DFT results

Formula	Space group	Case	Theory	Result	experimental value
cubic GaSn7	P-43m, #215	-	PBEsol, quasi-harmonic to first order, at constant pressure, with the electrons' part, if any	Cp at 300 K (PBEsol) 195.2 J/(mol K)	-
rhombohedral CaSmCuCoO6	R3, #146	-	PBEsol, harmonic, at constant volume	harmonic Cv(298 K) from PBEsol 204 J/(mol K)	-
CsKU2Si4O14	Amm2	-	PET-OMat, harmonic (on a structure that the potential relaxed and DFT didn't)	upper edge divided by lower edge of the lowest-frequency gap in the phonon spectrum computed with a machine-learning force field (1 without a gap) 1.03; ZPE (MLIP) 74.6 meV per atom; harmonic lattice entropy at 298 K from ML force field phonons 475 J/(mol K); constant-volume heat capacity CV at 298 K (MLIP, harmonic approximation) 398 J/(mol K)	-
Zn2STe	P3m1	-	PET-OMAD-S (machine-learned potential)	lowest q = 0 optical phonon frequency ν_opt (minus sign if imaginary) 47.61 1/cm; orientation-averaged linear thermal expansion coefficient αL(300 K) 6.695 ×10⁻⁶ K⁻¹; α⊥c(300 K) 8.231 ×10⁻⁶ K⁻¹; linear thermal expansion coefficient parallel to the c axis at 300 K 3.623 ×10⁻⁶ K⁻¹; Gruneisen gamma at 300 K 0.707; Cp(300 K) 94.24 J/(mol K)	-
scheelite-type PbWO4	-	-	PET-OMAD-S (machine-learned potential)	orientation-averaged linear thermal expansion coefficient αL(300 K) 15.28 ×10⁻⁶ K⁻¹; Gruneisen gamma at 300 K 1.431; Cp(300 K) 121.08 J/(mol K); entropy at 298.15 K 168.90 J/(mol K)	linear thermal expansion coefficient = 26.8 10⁻⁶/K (PbWO4-I, scheelite type, along c, 300 to 450 K), heat capacity = 119.9 J/(mol K) (298 K), standard entropy = 167.4 J/(mol K) (298 K)
monoclinic AgIn2Te3I	Cm, #8	element: In	PET-OMAD, harmonic (on a structure that the potential relaxed and DFT didn't)	upper edge divided by lower edge of the lowest-frequency gap in the phonon spectrum computed with a machine-learning force field (1 without a gap) 1.19; ZPE (MLIP) 17.9 meV per atom; harmonic lattice entropy at 298 K from ML force field phonons 344.4 J/(mol K); constant-volume heat capacity CV at 298 K (MLIP, harmonic approximation) 170.8 J/(mol K); indium phonon band centre from a machine-learned interatomic potential 108 1/cm	-
cubic VRuSi	F-43m, #216	-	DFT-PBEsol	lowest q = 0 optical phonon frequency ν_opt (minus sign if imaginary) 209.2 1/cm; orientation-averaged linear thermal expansion coefficient αL(300 K) 6.467 ×10⁻⁶ K⁻¹; Gruneisen gamma at 300 K 1.495; Cp(300 K) 71.10 J/(mol K); entropy at 298.15 K 84.78 J/(mol K)	-
TbPd2P2	I4/mmm	-	PBEsol, harmonic	ratio of upper to lower edge frequency of the lowest phonon band gap (PBEsol, 1 if no gap) 1.17; harmonic ZPVE at the GGA-PBEsol level 32.8 meV per atom; S_vib (298 K, PBEsol) 174.0 J/(mol K)	-
tetragonal Rh4SnB2	I4/mcm, #140	element: Sn	r2SCAN, harmonic, at constant volume	r²SCAN-calculated harmonic lattice heat capacity Cv at 298 K 149.1 J/(mol K)	-
orthorhombic LaRe2Si2	Imma, #74	-	PBEsol, quasi-harmonic to first order, at constant pressure	Cp at 300 K (PBEsol) 115.5 J/(mol K)	-
cubic CoSe2	Pa-3, #205	-	DFT-PBEsol	lowest q = 0 optical phonon frequency ν_opt (minus sign if imaginary) 103.0 1/cm; orientation-averaged linear thermal expansion coefficient αL(300 K) 10.16 ×10⁻⁶ K⁻¹; Gruneisen gamma at 300 K 1.570; Cp(300 K) 72.33 J/(mol K); entropy at 298.15 K 90.51 J/(mol K)	heat capacity = 75.6 J/(mol K) (298.15 K, extrapolated from heat capacity measurements), standard entropy = 97.2 J/(mol K) (298 K, slightly extrapolated from data up to 282 K, read from graph)
rhombohedral LuNbC2	R-3m, #166	-	a learned potential, quasi-harmonic to first order, at constant pressure, on a structure that the potential relaxed and DFT didn't	constant-pressure heat capacity at 300 K from a machine-learning potential 77.6 J/(mol K)	-
Cr2UO6	P-31m	-	PET-OMat, quasi-harmonic to first order, at constant pressure (on a structure that the potential relaxed and DFT didn't)	constant-pressure heat capacity at 300 K from a machine-learning potential 175.5 J/(mol K)	-
wurtzite MgSe	P63mc	-	DFT-PBEsol	lowest q = 0 optical phonon frequency ν_opt (minus sign if imaginary) 54.19 1/cm; orientation-averaged linear thermal expansion coefficient αL(300 K) 4.172 ×10⁻⁶ K⁻¹; Gruneisen gamma at 300 K 0.407; Cp(300 K) 46.10 J/(mol K); entropy at 298.15 K 67.00 J/(mol K)	MgSe (phase not stated): standard entropy = 62.8 J/(mol K) (298 K); MgSe (rock salt, Fm-3m): heat capacity = 47.98 J/(mol K) (298 K)
tetragonal Be2SiC2	P42/nmc, #137	-	PBEsol, quasi-harmonic to first order, at constant pressure, with the electrons' part, if any	Cp at 300 K (PBEsol) 69.5 J/(mol K)	-
tetragonal CoS	-	double counting: fixed, kelvin: 600	PBEsol+DMFT at 600 K with a fixed double counting	percentage of magnetic-ion-derived states at the poorer edge of the DMFT gap Eg, reported as 0 if Eg is zero or set by a wide band 0.0 %; electronic heat capacity coefficient by DMFT 9.6 mJ/(mol K²)	-
stishovite (SiO2)	-	16 GPa	DFT-PBEsol	entropy at 298.15 K 23.166 J/(mol K)	SiO2 (P42/mnm) at ambient pressure: standard entropy = 24 J/(mol K) (polycrystal, 298.15 K, thermal relaxation calorimetry)
monoclinic BaSb	C2/m, #12	-	r2SCAN+rVV10, harmonic	ratio of upper to lower edge energy of the lowest-energy phonon gap with the r2SCAN meta-GGA (taken as 1 if gapless) 1.38; r2SCAN-calculated energy of zero-point motion 15.7 meV per atom; harmonic vibrational entropy at 298 K from r2SCAN 98.6 J/(mol K)	-
trigonal ordered Cd0.5Zn0.5Te	P3m1, #156	-	DFT-PBEsol	entropy at 298.15 K 89.48 J/(mol K)	-
tetragonal Y2Au2Sn	P42/mnm, #136	-	PBEsol, quasi-harmonic to first order, at constant pressure, with the electrons' part, if any	Cp at 300 K (PBEsol) 127.0 J/(mol K)	-
tetragonal Sr2TiNbO5S	P4mm, #99	-	PBEsol, harmonic, at constant volume	harmonic Cv(298 K) from PBEsol 206 J/(mol K)	-
monoclinic HfZr2	C2/m, #12	-	a learned potential, harmonic, on a structure that the potential relaxed and DFT didn't	upper edge divided by lower edge of the lowest-frequency gap in the phonon spectrum computed with a machine-learning force field (1 without a gap) 1; ZPE (MLIP) 24.2 meV per atom; harmonic lattice entropy at 298 K from ML force field phonons 115.5 J/(mol K)	-
tetragonal CaYNiH5	I4mm, #107	element: H	a learned potential, harmonic, on a structure that the potential relaxed and DFT didn't	upper edge divided by lower edge of the lowest-frequency gap in the phonon spectrum computed with a machine-learning force field (1 without a gap) 2.12; ZPE (MLIP) 124.6 meV per atom; harmonic lattice entropy at 298 K from ML force field phonons 108.0 J/(mol K); hydrogen phonon band centre from a machine-learned interatomic potential 970 1/cm; MLIP-predicted per-axis RMS thermal displacement of H atoms at 298 K 0.148 Å	-
hexagonal ErMgTl	P-62m, #189	-	PBEsol, quasi-harmonic to first order, at constant pressure, with the electrons' part, if any	Cp at 300 K (PBEsol) 74.1 J/(mol K)	-
w-BN	-	16 GPa	DFT-PBE	entropy at 298.15 K 6.418 J/(mol K)	BN (phase not stated) at ambient pressure: standard entropy = 14.81 J/(mol K) (298.15 K)
cubic LuPt	Pm-3m, #221	-	r2SCAN, harmonic	ratio of upper to lower edge energy of the lowest-energy phonon gap with the r2SCAN meta-GGA (taken as 1 if gapless) 1; r2SCAN-calculated energy of zero-point motion 15.3 meV per atom; harmonic vibrational entropy at 298 K from r2SCAN 100.6 J/(mol K)	-
L12 ScIn3	-	-	DFT-PBEsol	orientation-averaged linear thermal expansion coefficient αL(300 K) 18.81 ×10⁻⁶ K⁻¹; Gruneisen gamma at 300 K 2.012; Cp(300 K) 101.68 J/(mol K); entropy at 298.15 K 169.72 J/(mol K)	-
orthorhombic ordered Mg0.25Zn0.75F2	Immm, #71	-	DFT-PBEsol	orientationally averaged electronic relative permittivity εr,∞ 2.410; orientation-averaged linear thermal expansion coefficient αL(300 K) 8.215 ×10⁻⁶ K⁻¹; Gruneisen gamma at 300 K 0.860; Cp(300 K) 64.53 J/(mol K); entropy at 298.15 K 70.92 J/(mol K); direction-averaged n(0) 1.552	-
antifluorite Li2O	-	2.5 GPa	DFT-PBEsol	lowest q = 0 optical phonon frequency ν_opt (minus sign if imaginary) 474.2 1/cm; orientation-averaged linear thermal expansion coefficient αL(300 K) 16.75 ×10⁻⁶ K⁻¹; Gruneisen gamma at 300 K 1.311; Cp(300 K) 51.99 J/(mol K); entropy at 298.15 K 34.53 J/(mol K)	Li2O (Fm-3m) at ambient pressure: linear thermal expansion coefficient = 33.6 10⁻⁶/K (300 to 1280 K, mean linear coefficient), heat capacity = 54.1 J/(mol K) (298 K), standard entropy = 37.57 J/(mol K) (298 K)
Sr4Ti5P2O9	P4/mmm	-	a learned potential, harmonic, at constant volume, on a structure that the potential relaxed and DFT didn't	constant-volume heat capacity CV at 298 K (MLIP, harmonic approximation) 410 J/(mol K)	-
NbFeSb half-Heusler	-	-	PET-OMAD-S (machine-learned potential)	lowest q = 0 optical phonon frequency ν_opt (minus sign if imaginary) 203.1 1/cm; orientation-averaged linear thermal expansion coefficient αL(300 K) 8.914 ×10⁻⁶ K⁻¹; Gruneisen gamma at 300 K 1.894; Cp(300 K) 70.11 J/(mol K); entropy at 298.15 K 87.69 J/(mol K)	linear thermal expansion coefficient = 8 10⁻⁶/K (powder, 300 to 1073 K, high-temperature XRD in He)
nickeline (NiAs)	P63/mmc, #194	-	PET-OMAD-S (machine-learned potential)	lowest q = 0 optical phonon frequency ν_opt (minus sign if imaginary) 130.8 1/cm; orientation-averaged linear thermal expansion coefficient αL(300 K) 13.03 ×10⁻⁶ K⁻¹; α⊥c(300 K) 10.14 ×10⁻⁶ K⁻¹; linear thermal expansion coefficient parallel to the c axis at 300 K 18.79 ×10⁻⁶ K⁻¹; Gruneisen gamma at 300 K 1.997; Cp(300 K) 48.20 J/(mol K)	-